Calculated properties

* monoclinic ordered Ni2Ge0.25Si0.75 (#6), uniaxially strained by -2.4% along [001]: DFT-PBE first-shell Ni bond distance (max.) 2.917 Å, strain averaged over the two transverse directions 1.054 %
* ZnTe: PBE0@PBE calculated lowest direct band-gap energy E_dir 2.919 eV [expt.: band gap = 2.2 eV (sphalerite)]
* ScNiAl2 (Cmcm): DFT-r2SCAN density 4.15 g/cm^3, signed distance to the hull of all other phases (positive above) -51 meV atom⁻¹, E_coh 4.65 eV atom⁻¹, DOS at the Fermi level 0.40 per eV per atom
* trigonal ZrNbN (#156): DFT-r2SCAN enthalpy of formation -1.2 eV atom⁻¹
* L12 TiCo3, u: 7.3, double counting: fixed, kelvin: 600: PBEsol+DMFT at 600 K with U = 7.3 eV and a fixed double counting magnetic-ion character at the poorer band edge in DMFT, set to 0 if gapless or if a wide band determines the gap 0.0 %
* trigonal CaMg2Sb2 (#164), -0.5% (0001) biaxial strain: DFT-PBEsol lowest zone-center optical phonon frequency (negative if imaginary) 78.19 cm^-1, mean phonon thermal conductivity κph at a temperature of 300 K 5.203 W/m·K, lattice thermal conductivity κ⊥ (normal to c) at 300 K 5.162 W/m·K, lattice thermal conductivity κL along c at 300 K 5.285 W/m·K, orientation-averaged phonon thermal conductivity at 300 K for isotopically pure material 5.261 W/m·K [expt.: unstrained CaMg2Sb2 (P-3m1): thermal conductivity = 4.55 W/(m K) (polycrystal, 295 K, laser flash)]
* Gd3Si2H4 (Cmmm): DFT-r2SCAN net spin moment 0.0 μB per atom
* Li2PtH (R-3m): DFT-r2SCAN net spin moment 0.0 μB per atom